Calculated properties

When orthorhombic NiP2 (Pbca) is calculated with r2SCAN, the volume per atom is 13.6 Å^3/atom. As measured, NiP2 (C2/c) has a volume of 14.50 Å³/atom (diffraction). When RbSO4F (P-1) is calculated with HSE06, the calculated lowest direct bandgap is 4.904 eV. We ran r2SCAN on Fe2Rh4InGa (P4/mmm) and found that its closest Fe–Rh contact distance is 2.59 Å, its closest Rh–Ga contact distance is 2.59 Å and its closest Rh–In contact distance is 2.70 Å. We ran r2SCAN with HSE06 band edges on a phosphorus atom occupying an oxygen lattice site in C-type Dy2O3 (in the growth limit that most favours this defect) (remark: further charges may be stable) and found that its formation energy (E_F = E_g/2) is 2.77 eV. We ran r2SCAN on trigonal Sc9Mg3O2 (P-3m1) and found that its compression modulus is 72 GPa. We ran r2SCAN with HSE06 band edges on a scandium-on-gallium antisite defect in orthorhombic Sr2ScGaO5 (Ima2) (in the growth limit that most favours this defect) and found that its formation energy (E_F = E_g/2) is 0.43 eV. We ran r2SCAN on Ba3Lu4O9 (R32) and found that its unit-cell edge length a is 5.999 Å, its c is 24.89 Å, its crystallographic density D_x is 8.063 g/cm3, its mean nearest-neighbour (NN) spacing is 2.269 Å, its minimum first-shell distance around Ba is 2.701 Å and its longest Ba–neighbour distance in the first coordination sphere is 2.803 Å. When NiAl2S4 (R-3m) is calculated with r2SCAN+rVV10, the volume per atom is 19.3 Å^3/atom. When Zr7Te (Fm-3m) is calculated with r2SCAN, the calculated electronic band gap is 0.00 eV. We ran r2SCAN on hexagonal LaTeF (P6_3/mmc) and found that its largest ω_LO among the polar modes is 305 cm⁻¹. We ran RPA@r2SCAN on trigonal Sc3C2 (P-3m1) and found that its formation energy is -0.56 eV per atom. When orthorhombic Ba6PS4 (Cmcm) is calculated with r2SCAN+rVV10, the number of electrons outside the atoms per formula unit is 0.12. We ran AMSET without the carriers' screening of phonons (r2SCAN's bands fitted to HSE06's, with spin-orbit coupling) on tetragonal TlCuO (I-4m2) (temperature: 900, bands: hse06, carriers: electrons, doping: 19) and found that its AMSET electron drift mobility at T = 900 K is 7 cm²/Vs, its electron mobility μ_e at 900 K along the second-highest-mobility axis (AMSET) is 7 cm²/Vs, its fraction of electron scattering due to polar phonons in the pure crystal at 900 K is 99 %, its electron POP scattering rate at 900 K (undoped crystal) is 326.3 per ps, its μ_n from AMSET at 900 K and 10¹⁹ electrons/cm³ is 7 cm²/Vs and its σ (AMSET, n_e = 10¹⁹ cm⁻³, T = 900 K) is 11 S/cm. We ran r2SCAN+U+rVV10 on Ge2MoF8 (P-1) and found that its hole effective mass at 10° from [10−1] is 2.5 m0, its hole effective mass at 20° from [1−10] is 8.0 m0 and its hole effective mass at 18° from [111] is 33 m0. When tetragonal Ca2ZrF8 (I-42m) is calculated with r2SCAN (remark: signs depend on the cell's orientation), the ionic contribution to the Pockels coefficient r41 is 0.84 pm/V and the ionic contribution to the Pockels coefficient r63 is 0.82 pm/V. When hexagonal Ti2TaAlC2 (P6_3mc) is calculated with PET-OMat-S (machine-learned potential), the compression modulus is 171 GPa. When Ga2Al3As5 (I-4m2) is calculated with M06, the calculated electronic band gap is 2.45 eV. We ran r2SCAN+rVV10 on amorphous 42.9Al2O3–48.6MgO–8.6ZrO2 (mol%) (remark: a learned potential made the glass) and found that its mass density ρ_m is 3.25 g/cm3. When rhombohedral BeMg3TeS3 (R3m) is calculated with r2SCAN+D4, the hole effective mass m_h* harmonically averaged over directions is 0.723 m0. When orthorhombic Y2TeS2 (Immm) is calculated with HSE06, the calculated minimum vertical gap between the valence and conduction bands is 2.84 eV, the calculated electronic band gap E_g with SOC included is 2.46 eV and the calculated lowest direct energy gap with spin–orbit effects is 2.80 eV. When cubic Laves phase NbCr2 is calculated with HSE06, the volume per atom is 13.5 Å^3/atom. In the lab, NbCr2 (Fd-3m) shows a volume of 14.13 Å³/atom (diffraction). When Ag2ZnGeTe4 (I-4) (temperature: 300) is calculated with Boltzmann equation in the hybrid HSE06, the average lattice thermal conductivity at 300 K from the Boltzmann transport equation (HSE06) is 1.58 W/m·K, the smallest principal value of the HSE06 BTE lattice thermal conductivity tensor at 300 K is 1.56 W/m·K, the ratio of κ_L along the most conductive direction to that along the least conductive at 300 K (Boltzmann transport, HSE06) is 1.03 and the average phonon broadening relative to mode frequency at 300 K from the BTE with the HSE06 hybrid functional is 3.40 %. When monoclinic ordered Mg0.2Cd0.8BeSe1.5S0.5 (Pc) is calculated with HSE06, the calculated electronic band gap is 3.14 eV. We ran r2SCAN+rVV10 on orthorhombic Ta5B6(111)/tetragonal zirconium dihydride (101) and found that its W_sep is 3.27 J/m2, its shortest film–substrate distance is 1.91 Å and its Φ(Ta5B6) − Φ(ZrH2) is 0.539 eV. When MgCrBO4 (Pnma) (at 600 K) is calculated with r2SCAN+U, the median velocity of phonons carrying heat along the worst-conducting direction is 3.6 km/s and the τ_median of heat carriers along the axis of smallest κ is 5.6 ps. When triclinic C10H10N2NaO4ReS2 (P-1) is calculated with HSE06, the calculated minimum vertical gap between the valence and conduction bands is 3.70 eV, the calculated electronic band gap E_g with SOC included is 3.58 eV and the calculated lowest direct energy gap with spin–orbit effects is 3.61 eV. We ran r2SCAN+U on monoclinic FeIrO4 (P2/c) and found that its mean net atomic charge of Fe from Bader analysis is 1.95 e, its mean net atomic charge of Ir from Bader analysis is 2.07 e and its mean net atomic charge of O from Bader analysis is -1.00 e. When MnC2O4·2H2O (C2/c) is calculated with r2SCAN+U+rVV10, the occupation n_3d per Mn atom is 5.2, the VBM-referenced center of mass of the occupied Mn 3d partial DOS is -2.06 eV, the occupation n_1s per H atom is 0.4, the VBM-referenced center of mass of the occupied H 1s partial DOS is -8.18 eV, the occupation n_2p per C atom is 1.9 and the VBM-referenced center of mass of the occupied C 2p partial DOS is -7.55 eV. We ran r2SCAN on orthorhombic RhPd4Ag (Fddd) and found that its electric field gradient (EFG) V_zz at rhodium nuclei is -2.72 ×10²¹ V/m², its η of the EFG at Rh is 0.99, its electric field gradient (EFG) V_zz at silver nuclei is 0.44 ×10²¹ V/m² and its η of the EFG at Ag is 0.80. When NaTlBi2 (P-3m1) is calculated with r2SCAN+rVV10, the volume per atom is 33.2 Å^3/atom. When a (10-11)-oriented surface of trigonal SnV2O6 (P-31m) (O-terminated, with O and V beneath) is calculated with r2SCAN, the isotropic part of the surface stress tensor (positive for tension) is 0.9 N/m. We ran r2SCAN+rVV10 on cubic strontium oxide (100)/orthorhombic AlInN2(110) [wurtzite (10-10)], fit 2 and found that its W_sep is 1.27 J/m2, its shortest film–substrate distance is 1.82 Å and its dipole potential step across the interface is -2.43 eV.